{"formula": "MgAg2SnSe4", "sg": "I-42m", "case": "+0.75% biaxial strain in the (110) plane", "xc": "GGA-PBEsol", "elastic strain energy [meV per atom]": 0.579, "average in-plane normal stress (+ tensile, − compressive) [GPa]": 0.520}
{"formula": "a-SnO2-In2O3-Al2O3 (20.3 mol% In2O3 and 10.5 mol% Al2O3, balance SnO2)", "xc": "r²SCAN+rVV10", "remark": "a learned potential made the glass", "dens. [g/cm3]": 6.237, "tensile modulus [GPa]": 121.958, "avg. CN of cations": 5.588, "mean bond distance [Å]": 2.060, "energy of formation ΔE_f [eV atom⁻¹]": -1.966}
{"formula": "In2VCl2F2", "sg": "No. 12", "xc": "r²SCAN+U+rVV10", "abs(C_Q) for V [MHz]": 2.79, "highest V NQR frequency [MHz]": 0.598, "electric field gradient V_zz at Cl [×10²¹ V/m²]": -2.52, "asymmetry parameter η of the Cl EFG tensor": 0.10, "abs(C_Q) for Cl [MHz]": 4.98, "highest Cl NQR frequency [MHz]": 2.50}
{"formula": "PtCrSbO6", "sg": "No. 102", "xc": "r²SCAN+U", "avg. on-site spring constant k of Pt [N/m]": 700, "avg. on-site spring constant k of Cr [N/m]": 362, "avg. on-site spring constant k of Sb [N/m]": 542, "avg. on-site spring constant k of O [N/m]": 277}
{"formula": "CaFe3Ti4O12", "sg": "No. 204", "xc": "HSE06, on the structure from r²SCAN+U, of the electrons alone, at long wavelengths", "optical anisotropy Δn": 0.000, "n": 2.404}
{"formula": "Zr2Rh5Ir", "sg": "No. 55", "xc": "r²SCAN", "electric field gradient V_zz at Zr [×10²¹ V/m²]": 0.63, "asymmetry parameter η of the Zr EFG tensor": 0.09, "abs(C_Q) for Zr [MHz]": 2.66, "highest Zr NQR frequency [MHz]": 0.797}
{"formula": "VNiPt", "sg": "No. 44", "xc": "r²SCAN", "stiffness coefficient c44 [GPa]": 153, "stiffness coefficient c55 [GPa]": 71.4, "stiffness coefficient c66 [GPa]": 155}
{"formula": "Ba3HfSn2O9", "sg": "No. 164", "xc": "r²SCAN", "volume [A^3/atom]": 14.2}
{"formula": "Cu8SeS5", "sg": "No. 216", "xc": "r²SCAN", "interband ε_2 at 0.5 eV": 53, "interband ε_2 at 0.75 eV": 62, "interband ε_2 at 1 eV": 21, "interband ε_2 at 1.25 eV": 3.8, "interband ε_2 at 1.5 eV": 1.3, "interband ε_2 at 2 eV": 0.97}
{"formula": "monoclinic scandium oxide", "xc": "r²SCAN", "frequency ω of the strongest infrared-active mode [cm^-1]": 327, "intensity of the strongest IR band [km/mol]": 1359, "ΣI_IR [km/mol]": 5498, "highest infrared-active longitudinal optical mode frequency [cm^-1]": 739}
{"formula": "MgSc2SiSe6", "sg": "No. 148", "xc": "HSE", "volume [A^3/atom]": 22.7}
{"formula": "SmAsTe", "sg": "Pnma", "xc": "r²SCAN+rVV10", "volume [A^3/atom]": 26.1, "measured": "volume = 25.89 Å³/atom (293 K, diffraction)"}
{"formula": "VSn2", "sg": "No. 70", "xc": "r²SCAN", "smallest vanadium–vanadium separation d_min [Å]": 2.77, "d_NN(V–Sn) [Å]": 2.81}
{"formula": "Ti2VC2", "sg": "No. 166", "xc": "HSE", "lowest zone-center optical phonon frequency (negative if imaginary) [cm^-1]": 147.4}
{"formula": "Ni2ScAsO6", "sg": "No. 146", "xc": "r²SCAN+U and HSE06", "stiffness coefficient c11 [GPa]": 345, "stiffness coefficient c12 [GPa]": 150, "stiffness coefficient c13 [GPa]": 131, "stiffness coefficient c33 [GPa]": 324, "stiffness coefficient c44 [GPa]": 110, "stiffness coefficient c14 [GPa]": -3.6}
{"formula": "GaS", "sg": "P-6m2", "case": "holes", "xc": "HSE06 with spin–orbit coupling", "Seebeck coefficient S at T = 900 K and doping concentration 1e+18 cm⁻³ [uV/K]": 617, "Seebeck coefficient S at T = 900 K and doping concentration 1e+19 cm⁻³ [uV/K]": 419, "Seebeck coefficient S at T = 900 K and doping concentration 1e+20 cm⁻³ [uV/K]": 223}
{"formula": "Na2PuCuSb2", "sg": "Pmc21", "xc": "r²SCAN+rVV10", "DOS at the Fermi level (SOC included) [per eV per atom]": 0.14}
{"formula": "NiOs2O6", "sg": "No. 146", "xc": "r²SCAN+U", "crystallographic density D_x [g/cm3]": 8.95, "ΔE vs. competing phases [meV per atom]": 107}
{"formula": "CaNiGeH", "sg": "No. 129", "xc": "r²SCAN", "bulk modulus [GPa]": 58}
{"formula": "Rb2LiIrCl6", "sg": "P-3m1", "xc": "r²SCAN+rVV10", "electron density-of-states effective mass [mₑ]": 3.9, "effective DOS N_c (T = 300 K) [per cm³]": 1.9e+20, "gap to the next-higher conduction band [eV]": 0.36, "effective mass (holes) [mₑ]": 3.1, "valence band DOS mass [mₑ]": 6.0, "valence band effective density of states N_v at 300 K [per cm³]": 3.7e+20}
{"formula": "LaInGeS4", "sg": "P21", "case": "Sn on In's site, in the growth that favours it most", "xc": "r²SCAN+rVV10 with HSE06 band edges", "defect formation energy at mid-gap [eV]": 0.03}
{"formula": "Ba3Ga2GeSi", "sg": "No. 44", "xc": "r²SCAN", "CIELAB lightness L*": 70, "a* value": 1, "b*": -3, "metric chroma C*_ab": 3}
{"formula": "TiNi4Ir", "sg": "No. 12", "xc": "r²SCAN", "μ_Ti [Bohr magnetons]": -0.06, "μ_Ir [Bohr magnetons]": 0.17}
{"formula": "Sr3Au4Ge4", "sg": "Immm", "xc": "r²SCAN", "interband ε_2 at 3 eV": 6.4, "interband ε_2 at 5 eV": 6.5}